DFT results

According to PET-OMat-S (machine-learned potential), ZnMgO<sub>2</sub> [Pmmn, No. 59] (+0.75% equibiaxial strain in (100)) has an E<sub>strained</sub> − E<sub>unstrained</sub> of 1.058 meV/atom and a direction-averaged in-plane stress σ<sub>ip</sub> (positive for tension) of 2.307 GPa.
At the DFT-r2SCAN level, PdNi<sub>8</sub>Ca<sub>3</sub> [R-3m, No. 166] shows a g(E<sub>F</sub>) of 0.61 per eV per atom.
At the DFT-r2SCAN level, MnCo<sub>3</sub>O<sub>8</sub> [Cmmm, No. 65] shows a mass density of 5.73 g/cc, a formation energy ΔE<sub>cp</sub> relative to the most competing phases of 14 meV/atom, a cohesive energy of the solid of 4.63 eV per atom and a total density of states (TDOS) at E<sub>F</sub> of 0.17 per eV per atom.
According to DFT-r2SCAN, Pd<sub>2</sub>Mg<sub>3</sub>Y [Immm, No. 71] has a spectral reflectance R(λ) at 450 nm of 57 %, a spectral reflectance R(λ) at 550 nm of 68 %, a spectral reflectance R(λ) at 633 nm of 68 % and a spectral reflectance R(λ) at 650 nm of 68 %.
At the DFT-r2SCAN level, TaScCa2N4 [P2/m] shows a stiffness coefficient c<sub>46</sub> of 3.0 GPa.
According to DFT-r2SCAN, ZnMn4S8 [R-3m] has a J<sub>s</sub> of 0.21 T and a spin polarization P at the Fermi energy of 31 %.
According to DFT-r2SCAN, TiFe<sub>3</sub>Bi<sub>3</sub>BaO<sub>12</sub> [R3, No. 146] has a volume per atom of 12.7 Å³/atom.
At the DFT-HSE06 level, Zn<sub>3</sub>MgTe<sub>4</sub>(001) [I-42m, No. 121] (terminated by half a plane of Zn, with 2 Te beneath, from the bulk band edges) shows a surface EA of 3.21 eV.
According to MACE-MPA-0 (machine-learned potential), Zn<sub>3</sub>NiRh<sub>2</sub>(10-10) [P-3m1, No. 164] (d<sub>slab</sub> = 3.6 Å) has a surface energy of 1.63 J/m².
As measured, Ga0.5In0.5As (alloy, F-43m) has a band gap of 0.75 eV. At the DFT-HSE06 level, InGaAs2 [I-42d] shows a calculated E<sub>gap</sub> of 0.86 eV.
According to r²SCAN+SOC, electrons in CaGa2 [P63/mmc] (remark: The undoped crystal's own electrons and holes change the coefficient by 10 μV/K or more up to 10²¹ per cm³ at 300 K, up to 10²¹ at 600 K and up to 10²¹ at 900 K, and the second set's often at heavier doping and lower temperature too. Those values hang on the overlap, and on giving electrons and holes the same relaxation time. r2SCAN can close a real gap. HSE06 gives these bands no gap) has a peak relaxation-time-normalized power factor at room temperature of 6.7 ×10¹⁰ W/(m K² s), a peak relaxation-time-normalized power factor at 600 K of 23 ×10¹⁰ W/(m K² s) and a peak relaxation-time-normalized power factor at 900 K of 43 ×10¹⁰ W/(m K² s).
At the DFT-r2SCAN level, Rh<sub>2</sub>HfY [P4/mmm, No. 123] shows a spectral extent of optical hyperbolicity of 0.00 eV and a ⟨ε<sub>2</sub>^inter⟩ (800–2500 nm) of 24.
According to r²SCAN+U, Na<sub>2</sub>SrVO<sub>9</sub>P<sub>2</sub> [Pnma, No. 62] has a modulus of rigidity (G) of 49.8 GPa, an elastic modulus of 126 GPa, a Poisson's ratio (μ) of 0.26, a mass density of 3.59 g/cc, a bulk modulus (K) of 87.8 GPa and an A<sub>U</sub> of 0.10.
According to r²SCAN+rVV10 with HSE06 band edges, interstitial H in ZnIn2Te3Se [P1] has a (+/-) level relative to the valence band maximum of 1.14 eV and a (+/-) level's depth below the conduction band minimum of 0.50 eV.
According to DFT-PBEsol, Re<sub>3</sub>Nb<sub>2</sub>Ta<sub>2</sub> [I4/mmm, No. 139] has a phonon-limited resistivity along the most conductive direction at room temperature, including spin-orbit coupling of 6.12 micro-ohm cm, a ρ<sub>max</sub>/ρ<sub>min</sub> over crystal directions (SOC included) of 1.64, a phonon-limited resistivity at 77 K from the Ziman formula, including spin-orbit coupling of 0.90 micro-ohm cm, a temperature coefficient of the phonon-limited resistivity at room temperature with spin-orbit coupling of 0.372 % per K, a τ<sub>Drude</sub> (300 K, SOC) of 31.6 fs and a PBEsol+SOC intraband plasma frequency of 4.69 eV.
At the DFT-r2SCAN level, In<sub>6</sub>Nb<sub>3</sub>Si [P4bm, No. 100] (remark: the magnetic order is undecided) shows a net magnetization of 0.03 μB per atom.
At the DFT-r2SCAN level, Ni<sub>20</sub>Mg<sub>3</sub>B<sub>6</sub> [Fm-3m, No. 225] shows a g(E<sub>F</sub>) of 0.46 per eV per atom.
At the optB88-vdW level, the (10-10) surface of RhNiP [P-62m] (5.1 Å film) shows a workfunction of 4.96 eV.
At the r²SCAN with HSE06 band edges level, F incorporated on the O sublattice in WY<sub>6</sub>O<sub>12</sub> [R-3, No. 148] (18f site at (0.03, 0.22, 0.4)) shows a ZPL energy for hole capture by the 0 charge state of 3.73 eV, a reorganisation energy λ for hole capture by a centre of charge 0 of 0.94 eV, an average phonon energy for hole capture in charge state 0 of 76 meV, a lower limit of the Huang-Rhys parameter for hole capture at q = 0 of 12.4, a classical energy barrier for hole capture by multiphonon emission at charge 0 of 2.07 eV and a vertical emission energy for radiative hole capture by the 0 state of 2.79 eV.
In the lab, TiBi12O20 (I23) shows a C44 of 24 GPa (295 K). At the MS2 level, TiBi<sub>12</sub>O<sub>20</sub> [I23, No. 197] shows a c<sub>33</sub> of 125 GPa, a c<sub>44</sub> of 26.0 GPa and a c<sub>66</sub> of 26.0 GPa.
According to r²SCAN+rVV10, GdCCl [C2/m, No. 12] has an average Bader volume of Gd of 16.3 Å3, an average Bader volume of C of 13.8 Å3 and an average Bader volume of Cl of 30.7 Å3.
At the DFT-r2SCAN level, AuGeP [C2, No. 5] (remark: signs depend on the cell's orientation) shows a piezoelectric coefficient d<sub>34</sub> of 1.4 pC/N and a piezoelectric coefficient d<sub>36</sub> of -3.8 pC/N.
At the DFT-r2SCAN level, Mg<sub>5</sub>Sc<sub>2</sub>Y [I4/mmm, No. 139] shows a closest Sc–Mg contact distance of 3.07 Å, a NN Mg–Mg separation of 3.18 Å and a closest Y–Mg contact distance of 3.18 Å.
At the r²SCAN+rVV10 level, SnLa<sub>2</sub>Te [R-3m, No. 166] shows a La 5d contribution to N(E<sub>F</sub>) in states per eV per La atom of 0.15, a La 4f contribution to N(E<sub>F</sub>) in states per eV per La atom of 0.035, a Sn 5s contribution to N(E<sub>F</sub>) in states per eV per Sn atom of 0.00, a Sn 5p contribution to N(E<sub>F</sub>) in states per eV per Sn atom of 0.23, a Te 5s contribution to N(E<sub>F</sub>) in states per eV per Te atom of 0.001 and a Te 5p contribution to N(E<sub>F</sub>) in states per eV per Te atom of 0.051.
At the r²SCAN+U and HSE06 level, VScY<sub>2</sub>O<sub>6</sub> [R3, No. 146] shows a highest polar longitudinal optical phonon frequency of 704 cm^-1.
According to DFT-r2SCAN, Pt<sub>3</sub>Mg<sub>2</sub>Sc<sub>3</sub> [P6<sub>3</sub>/mcm, No. 193] has a spectral extent of optical hyperbolicity of 0.00 eV and a ⟨ε<sub>2</sub>^inter⟩ (800–2500 nm) of 45.
According to DFT-HSE06, C on N's site next to O on N's site in beta-Si3N4 [P63/m] has a M<sub>tot</sub> (q = +2) of 0 Bohr magnetons, a M<sub>tot</sub> (q = +1) of 1 Bohr magnetons and a M<sub>tot</sub> (q = 0) of 0 Bohr magnetons.
According to DFT-r2SCAN, Pt<sub>2</sub>Pd<sub>3</sub>V [Cmmm, No. 65] has an imaginary part of the dielectric constant due to interband transitions at 0.5 eV of 95, an imaginary part of the dielectric constant due to interband transitions at 0.75 eV of 82, an imaginary part of the dielectric constant due to interband transitions at 1 eV of 62, an imaginary part of the dielectric constant due to interband transitions at 1.25 eV of 50, an imaginary part of the dielectric constant due to interband transitions at 1.5 eV of 40 and an imaginary part of the dielectric constant due to interband transitions at 2 eV of 34.
According to DFT-r2SCAN, GaCaLiP<sub>2</sub> [C2/m, No. 12] has an unsigned quadrupole coupling constant (QCC) of Ca of 3.01 MHz, a highest pure quadrupole resonance frequency of calcium of 0.642 MHz, a zz component of the Ga electric-field-gradient tensor in its principal axis system of 1.05 ×10²¹ V/m², an EFG asymmetry parameter η at the Ga site of 0.99, an unsigned quadrupole coupling constant (QCC) of Ga of 4.34 MHz and a highest pure quadrupole resonance frequency of gallium of 2.50 MHz.
At the DFT-HSE06 level, wurtzite BSb shows a calculated direct gap E<sub>g</sub>,dir of 2.004 eV.
According to DFT-r2SCAN, ZrRuIrSi2 [I-4m2] has a volume per atom of 15.5 Å³/atom.
According to r²SCAN+rVV10, PuI<sub>4</sub> [P-1, No. 2] has an electron effective mass of 23.00 m_e.